First-principles data

* triclinic CsPd(SO4)2 (P-1): r²SCAN N_V (300 K) 7.1e+20 per cm³, ΔE to next VB (same spin) 0.22 eV, separation of the valence-band edges of the two spin channels 0.07 eV
* PbTiO3 (100) [P4mm]/BaZrO3 (110) [Pm-3m]: r2SCAN+rVV10 interfacial work of separation 2.10 J m⁻², shortest distance across the interface 1.84 Å, interfacial dipole shift -0.279 eV
* TaCo2Al (Fm-3m), -0.75% uniaxial strain along [110]: r²SCAN DOS within ~0.2 eV of E_F 0.206 states/eV per atom, mean Fermi speed 4.945 10⁵ m/s, spin polarisation of the electronic states near the Fermi level 100 %, maximum atom-resolved spin moment 1.165 μB, strain energy 0.716 meV atom⁻¹, σ_uniaxial (tensile > 0) -2.377 GPa; vs measured: unstrained TaCo2Al (Fm-3m): ordered moment = 0.75 μB (for Co)
* monoclinic Ba2MgGa3 (Cm): r²SCAN Fermi-level DOS projected onto Ba 5d orbitals (per eV per Ba atom) 0.57, Fermi-level DOS projected onto Ga 4s orbitals (per eV per Ga atom) 0.024, Fermi-level DOS projected onto Ga 4p orbitals (per eV per Ga atom) 0.61